Simulation summary

Task: estimate the r2SCAN result for Mg4B6O12S (space group I-43m).
Answer: B quadrupolar coupling magnitude 0.133 MHz, highest B NQR frequency 0.067 MHz, EFG V$_{zz}$ (O) 9.61 ×10²¹ V/m², quadrupole asymmetry parameter for oxygen 0.58, O quadrupolar coupling magnitude 5.95 MHz and highest O NQR frequency 1.69 MHz

Q: What does r2SCAN+U+rVV10 give for triclinic Ni(N$_{2}$H$_{5}$)$_{2}$(SO$_{4}$)$_{2}$ (space group P$\bar{1}$)?
A: The stiffness matrix element C$_{44}$ is 9.6 GPa, the stiffness matrix element C$_{55}$ is 18.7 GPa, the stiffness matrix element C$_{66}$ is 35.3 GPa, the stiffness matrix element C$_{14}$ is 1.9 GPa, the stiffness matrix element C$_{15}$ is 5.4 GPa and the stiffness matrix element C$_{16}$ is -4.2 GPa.

Q: What does HSE06 give for trigonal PdAuCuSn$_{2}$(11$\bar{2}$0) surface (space group P3m1) (4.4 Å thick film) (remark: doubtful)?
A: The density of electronic states g(E) within roughly 0.2 eV on either side of the Fermi level is 0.362 states/eV per atom.

Q: What does r2SCAN give for rhombohedral Hf$_{2}$FeAl$_{3}$ (space group R$\bar{3}$m)?
A: The g(E$_{F}$) is 0.65 per eV per atom.

Task: estimate the r2SCAN result for a disordered solid solution of MnCoSi$_{0.5}$Ge$_{0.5}$ (space group Pnma).
Answer: mean separation between nearest-neighbor manganese and silicon atoms 2.57 Å, mean separation between nearest-neighbor manganese and germanium atoms 2.60 Å, mean separation between nearest-neighbor cobalt and silicon atoms 2.26 Å and mean separation between nearest-neighbor cobalt and germanium atoms 2.31 Å

Q: What does r2SCAN give for orthorhombic SrCa$_{2}$SnTe$_{4}$ (space group Pmm2)?
A: The computed band-gap energy is 0.96 eV.

Q: What does r2SCAN+rVV10 give for monoclinic C$_{8}$H$_{20}$N$_{2}$O$_{2}$S (space group C2/c)?
A: The NN H–N separation is 1.02 Å, the NN C–H separation is 1.09 Å and the NN O–S separation is 1.44 Å.

Task: estimate the HSE06 result for tetragonal CoSi$_{2}$ (space group I4/mcm).
Answer: volume per atom 11.7 Å^3/atom
Measurements on CoSi2 (Fm-3m) find a volume of 12.87 Å³/atom (diffraction).

Task: estimate the r2SCAN+rVV10 result for Ba3P4 (space group Fdd2).
Answer: m$_{e}$* along a 0.59 m_0, effective mass of electrons along the crystallographic b axis 0.86 m_0 and conduction-band effective mass along c 1.2 m_0

Q: What does r2SCAN give for tetragonal Ti$_{2}$PdAl (space group P4/mmm)?
A: The Pd quadrupolar coupling magnitude is 107 MHz, the highest Pd NQR frequency is 32.1 MHz, the EFG V$_{zz}$ (Al) is -1.80 ×10²¹ V/m², the quadrupole asymmetry parameter for aluminum is 0.00, the Al quadrupolar coupling magnitude is 6.38 MHz and the highest Al NQR frequency is 1.91 MHz.

Task: estimate the HSE06 result for a neutral vacancy on the B sublattice (next to 1 As, 2 P and 1 Sb) in monoclinic B$_{4}$PAs$_{2}$Sb (space group Cm) (cell size N$_{atoms}$ = 48).
Answer: computed largest eigenvalue gap in the neighborhood of the Fermi level 0.806 eV and computed gap between the highest occupied and lowest unoccupied levels 0.000 eV

Task: estimate the r2SCAN result for monoclinic AgZn$_{4}$Ga$_{5}$ (space group C2/m).
Answer: worst-axis ρ$_{0λ}$ 13.9 ×10⁻¹⁶ Ω m²

Task: estimate the HSE06 result for trigonal KCoSbF$_{6}$ (space group P3).
Answer: largest unsigned sphere-projected magnetic moment among cobalt sites 2.62 μB

Task: estimate the r2SCAN+U result for Na5FeF8 (space group Cmmm).
Answer: valence-band effective DOS at 300 K 9.1e+20 cm^-3, energy separation to the next valence band of the same spin 0.23 eV and energy separation between the spin-up and spin-down valence-band maxima 0.60 eV

Q: What does r2SCAN+U give for monoclinic Li$_{2}$NiMn(PO$_{4}$)$_{2}$ (space group P2$_{1}$/m)?
A: The energy above the convex hull is 4 meV per atom and the ρ is 3.66 g/cc.

Q: What does PBEsol give for Mn3Ni (space group I4/mmm)?
A: The E$_{form}$ is -0.05 eV/atom.